{"formula": "Fe7Co2Al3", "sg": "Immm, orthorhombic", "case": "Immm order with 33% unlike pairs", "xc": "EAM (force field)", "volume per atom [Å³/atom]": 12.4}
{"formula": "AuAsS2", "sg": "Pm, monoclinic", "xc": "rev-vdW-DF2", "volume per atom [Å³/atom]": 23.8}
{"formula": "BSCl", "sg": "P21/m, monoclinic", "xc": "rVV10", "volume per atom [Å³/atom]": 18.6}
{"formula": "LiAl2TaO6", "sg": "R-3", "xc": "DFT (r2SCAN)", "volume per atom [Å³/atom]": 10.1}
{"formula": "W5MoN6", "sg": "P3m1, trigonal", "case": "+2% biaxial strain in the (0001) plane", "xc": "DFT (r2SCAN)", "volume per atom [Å³/atom]": 12.0}
{"formula": "RbPbTmBr6", "sg": "P312, trigonal", "xc": "r²SCAN+rVV10", "volume per atom [Å³/atom]": 38.1}
{"formula": "K2HgNpO6", "sg": "C2/m, monoclinic", "xc": "DFT (r2SCAN)", "volume per atom [Å³/atom]": 15.6}
{"formula": "Sc2Fe2Al", "sg": "Immm", "xc": "DFT-PBEsol", "volume per atom [Å³/atom]": 15.6}
{"formula": "CaAg2P2", "sg": "I4/mmm, tetragonal", "xc": "DFT (r2SCAN)", "volume per atom [Å³/atom]": 19.1}
{"formula": "HfGe", "sg": "Cmcm", "xc": "MS2", "volume per atom [Å³/atom]": 17.7}
{"formula": "HgO", "sg": "Pm-3n, cubic", "xc": "DFT (LDA)", "volume per atom [Å³/atom]": 20.8, "lab value": "HgO (Imm2): volume 16.13 Å³/atom (diffraction)"}
{"formula": "YHBrI", "sg": "P63mc, hexagonal", "case": "+2% uniaxial strain along [0001]", "xc": "HSE06+D3", "volume per atom [Å³/atom]": 25.3}
{"formula": "RbPbIO6", "sg": "P6322, hexagonal", "xc": "DFT (r2SCAN)", "volume per atom [Å³/atom]": 18.0}
{"formula": "CuMn5(PO4)6", "sg": "P1, triclinic", "xc": "r²SCAN+U", "volume per atom [Å³/atom]": 11.7}
{"formula": "Ni3Ge", "sg": "P63/mmc, hexagonal", "xc": "r²SCAN+SOC", "volume per atom [Å³/atom]": 11.0}
{"formula": "WSSe", "sg": "P-6m2", "xc": "rev-vdW-DF2", "volume per atom [Å³/atom]": 19.2}
{"formula": "MnZnGe", "sg": "Cmcm, orthorhombic", "xc": "DFT (r2SCAN)", "volume per atom [Å³/atom]": 15.4}
{"formula": "CaZn3Bi2N6", "sg": "P1, triclinic", "xc": "r²SCANh+SOC", "volume per atom [Å³/atom]": 14.6}
{"formula": "BaFe2O4", "sg": "P6322, hexagonal", "xc": "r²SCAN+U", "volume per atom [Å³/atom]": 16.3, "lab value": "BaFe2O4 (Cmc21): volume 15.40 Å³/atom (diffraction)"}
{"formula": "MgCd3SeTe3", "sg": "P3m1, trigonal", "case": "-0.75% uniaxial strain along [11-20]", "xc": "HSEsol", "volume per atom [Å³/atom]": 32.1}
{"formula": "Cu6GeWS8", "sg": "P63mc, hexagonal", "xc": "DFT (r2SCAN)", "volume per atom [Å³/atom]": 18.9, "lab value": "volume 18.98 Å³/atom (diffraction)"}
{"formula": "chalcopyrite AgAlSe2", "xc": "r²SCAN-L", "volume per atom [Å³/atom]": 24.8, "lab value": "volume 23.83 Å³/atom (diffraction)"}
{"formula": "MgZn2Ti3O8", "sg": "C2/m, monoclinic", "xc": "r²SCAN+U", "volume per atom [Å³/atom]": 10.9}
{"formula": "Sr3Rh3P", "sg": "C2/m", "xc": "DFT (r2SCAN)", "volume per atom [Å³/atom]": 24.4}
{"formula": "TiS", "sg": "P-6m2, hexagonal", "xc": "CHGNet 0.3.0 (machine-learned potential)", "volume per atom [Å³/atom]": 14.9, "lab value": "TiS (R-3m): volume 14.86 Å³/atom (diffraction)"}
{"formula": "RhCuAl6", "sg": "Fm-3m, cubic", "xc": "DFT-PBEsol", "volume per atom [Å³/atom]": 14.5}
{"formula": "Ba5SrZrO8", "sg": "Immm, orthorhombic", "xc": "SevenNet-0 (machine-learned potential)", "volume per atom [Å³/atom]": 20.8}
{"formula": "PtAu2Zn", "sg": "P4mm, tetragonal", "xc": "DFT (r2SCAN)", "volume per atom [Å³/atom]": 15.9}
{"formula": "paraelectric BaAl2O4", "xc": "DFT (r2SCAN)", "volume per atom [Å³/atom]": 14.9, "lab value": "volume 14.82 Å³/atom (diffraction)"}
{"formula": "La2NiPd3Ga4", "sg": "P-4m2, tetragonal", "xc": "DFT (r2SCAN)", "volume per atom [Å³/atom]": 19.1}
{"formula": "RuPd2NiGe2", "sg": "P42/nmc, tetragonal", "xc": "DFT (r2SCAN)", "volume per atom [Å³/atom]": 14.4}
{"formula": "AlIn3N4", "sg": "P-43m", "xc": "HISS", "volume per atom [Å³/atom]": 13.7}